{"compound": "K4GeSe4", "space_group": "Pnma, orthorhombic", "method": "r2SCAN, of the electrons alone, at long wavelengths", "n_max − n_min": 0.022, "refractive index n": 1.940}
{"compound": "BaGa2GeS6", "space_group": "P1", "method": "r2SCAN", "bulk-to-shear modulus ratio": 1.93, "P-wave velocity V_P [km s⁻¹]": 3.97, "shear sound velocity [km s⁻¹]": 2.20, "mean sound speed [km s⁻¹]": 2.45, "Debye temperature [K]": 254, "minimum lattice thermal conductivity [W m⁻¹ K⁻¹]": 0.56}
{"compound": "K2ThPbSeS3", "space_group": "Pm, monoclinic", "method": "SG4", "remark": "doubtful: it includes the strain energy of another functional's geometry", "ΔE_f [eV atom⁻¹]": -1.32}
{"compound": "TlHSnF6", "space_group": "P1, triclinic", "system": "antimony on the tin site (Sb_Sn), 1-in-4 replacement", "method": "r2SCAN", "remark": "doubtful: it includes the strain energy of another functional's geometry", "ΔE_sub [eV]": 1.72}
{"compound": "La4InSb2", "space_group": "I-42d, tetragonal", "method": "r2SCAN+rVV10", "total spin magnetic moment with spin-orbit coupling [μB per formula unit]": 0.63}
{"compound": "Ca6CuSb2", "space_group": "P-62m, hexagonal", "method": "r2SCAN+rVV10", "ΔE_f [eV atom⁻¹]": -0.68}
{"compound": "Sr6CSeCl6", "space_group": "P4/mmm, tetragonal", "method": "r2SCAN0", "theoretical band gap E_g [eV]": 0.59}
{"compound": "Li2ZrF6", "space_group": "C2/c, monoclinic", "method": "r2SCAN", "bulk-to-shear modulus ratio": 1.98, "P-wave velocity V_P [km s⁻¹]": 5.65, "shear sound velocity [km s⁻¹]": 3.11, "mean sound speed [km s⁻¹]": 3.46, "Debye temperature [K]": 476, "minimum lattice thermal conductivity [W m⁻¹ K⁻¹]": 1.4}
{"compound": "Li3ClI2", "space_group": "Imm2", "system": "(100) surface, 6.4 Å film", "method": "r2SCAN", "CBM depth below vacuum [eV]": 1.51}
{"compound": "C7H8N4S", "space_group": "P2_1, monoclinic", "method": "rev-vdW-DF2", "hole effective mass (harmonic mean over directions) [m0]": 3.808}
{"compound": "K6CuSi2O8", "space_group": "P-1, triclinic", "system": "neutral missing oxygen atom (v_O), 2i site at (0.25, 0.73, 0.99), O-rich conditions", "method": "r2SCAN", "formation energy before geometry optimization [eV]": 5.18, "change in total magnetic moment [μ_B]": 0.0}
{"compound": "NiGa2CrO6", "space_group": "C2/c, monoclinic", "method": "r2SCAN+U", "magnetic moment per atom [μB/atom]": 0.40}
{"compound": "SiGe3C4", "space_group": "P-43m, cubic", "method": "PBEsol", "remark": "doubtful: two programs disagree under PBEsol", "average lattice thermal conductivity of the isotopically pure crystal at 300 K [W m⁻¹ K⁻¹]": 286.0}
{"compound": "film of Ga(010) on AlF3(10−10) (rhombohedral trifluoride type)", "method": "r2SCAN+rVV10", "equilibrium interfacial distance d_0 [Å]": 2.33}
{"compound": "LuTaO4(010) with a hexagonal BN(0001) overlayer", "method": "r2SCAN+rVV10", "work of separation [J/m²]": 0.310, "shortest interfacial contact distance [Å]": 2.65, "interface dipole (ID) [eV]": -0.258}
{"compound": "Ag9BS6", "space_group": "P1", "system": "electrons", "method": "r2SCAN with spin–orbit coupling", "remark": "The undoped crystal's own electrons and holes change the coefficient by 10 μV/K or more up to 10¹⁸ per cm³ at 900 K, and the second set's often at heavier doping and lower temperature too. Those values hang on the gap, and on giving electrons and holes the same relaxation time. r2SCAN usually makes a gap too narrow. HSE06 gives these bands a gap of 1.17 eV", "largest ratio of power factor to scattering time at 300 K [×10¹⁰ W/(m K² s)]": 1.6, "largest ratio of power factor to scattering time at 600 K [×10¹⁰ W/(m K² s)]": 4.4, "largest ratio of power factor to scattering time at 900 K [×10¹⁰ W/(m K² s)]": 7.9}
{"compound": "Cu2CdPbS2Se2", "space_group": "Fmm2", "method": "PET-OMat-S (machine-learned potential)", "G_VRH [GPa]": 18.69, "modulus of elasticity (Hill average) [GPa]": 50.28, "ν_VRH": 0.345, "polycrystalline P-wave velocity [km s⁻¹]": 3.717, "polycrystalline shear wave velocity [km s⁻¹]": 1.809, "Debye temperature derived from elastic moduli [K]": 208.9}
{"compound": "Rb2KPb2F7", "space_group": "C2/m, monoclinic", "method": "r2SCAN shifted to the HSE06 gap", "refractive index extrapolated to infinite wavelength": 1.59, "high-frequency dielectric constant": 2.52, "optical constant n at 589 nm": 1.61, "birefringence Δn at long wavelengths": 0.015, "optical birefringence at 589 nm": 0.015, "ν_d": 34}
{"compound": "Sc5Mg2Rh2Cu", "space_group": "P4/mbm", "method": "r2SCAN", "interband ε_2 at 0.5 eV": 77, "interband ε_2 at 0.75 eV": 43, "interband ε_2 at 1 eV": 35, "interband ε_2 at 1.25 eV": 26, "interband ε_2 at 1.5 eV": 20, "interband ε_2 at 2 eV": 15}
{"compound": "Al2CTe", "space_group": "I-42d", "method": "r2SCAN", "G-modulus [GPa]": 60, "E [GPa]": 148}
{"compound": "GeSe", "space_group": "Pnnm", "method": "r2SCAN+rVV10", "B_0 [GPa]": 29, "experiment": "GeSe (Pnma): bulk modulus 37.9 GPa"}
{"compound": "RuAu2Zn5", "space_group": "I4/mmm, tetragonal", "method": "r2SCAN", "average atomic basin volume of ruthenium from Bader analysis [Å^3]": 17.6, "average atomic basin volume of gold from Bader analysis [Å^3]": 19.2, "average atomic basin volume of zinc from Bader analysis [Å^3]": 12.2}
{"compound": "C7H9NO2S", "space_group": "P1, triclinic", "method": "r2SCAN+D3(BJ)", "lattice parameter along the a axis [Å]": 5.007, "cell length b [Å]": 8.175, "c [Å]": 9.680, "volumetric mass density [g/cm³]": 1.506, "avg. NN distance r_NN [Å]": 1.160, "experiment": "a = 5.156, b = 8.325, c = 9.858 Å (single crystal, 295 K, single-crystal X-ray diffraction, on the paper's own axes)"}
{"compound": "LaCu2 on c-BN(110)", "method": "r2SCAN", "interface energy [J/m²]": 2.86}